DFT results

HSE06 hybrid DFT predicts that CdInPS [R3m, No. 160] (spin-paired calculation) has a theoretical Eg^dir of 1.32 eV and a calculated density of 4.70 g/cm³.
HSE06 hybrid DFT gives the scandium gold antimonide Sc₃Au₃Sb₄ [I4̄3d, No. 220] a theoretical Eg^dir of 1.07 eV.
r²SCAN+rVV10 gives RbKSiSe₃ [C2/m, No. 12] a theoretical Eg^dir of 2.36 eV.
HSE06 hybrid DFT gives the calcium zirconium oxide Ca₂ZrO₄ [P4₁22, No. 91] a theoretical Eg^dir of 5.84 eV, a calculated density of 3.77 g/cm³ and a formation energy ΔEcp relative to the most competing phases of 17 meV per atom.
HSE06 hybrid DFT gives ordered Ta₀.₅Nb₁.₅O₃ [R3̄, No. 148] a theoretical Eg^dir of 1.10 eV, a theoretical band gap with SOC of 1.01 eV, a calculated density of 6.81 g/cm³ and a formation energy ΔEcp relative to the most competing phases of -26 meV per atom.
revTPSS predicts that In(OH)₃ [R3̄, No. 148] has a theoretical Eg^dir of 3.10 eV. As measured, In(OH)3 (Im-3) has a band gap of 5.15 eV.
HSE06 hybrid DFT gives the gallium aluminum nitride GaAl₂N₃ [Pnnm, No. 58] a theoretical Eg^dir of 4.65 eV. Measurements on GaAl2N3 (alloy, P63mc) find a band gap of 4.87 eV (film, optical transmittance and reflectance).
HSE06 hybrid DFT predicts that TlBeBr3 [C2/m] has a theoretical Eg^dir of 4.46 eV, a theoretical band gap with SOC of 4.06 eV and a theoretical minimum vertical band gap in the presence of SOC of 4.11 eV.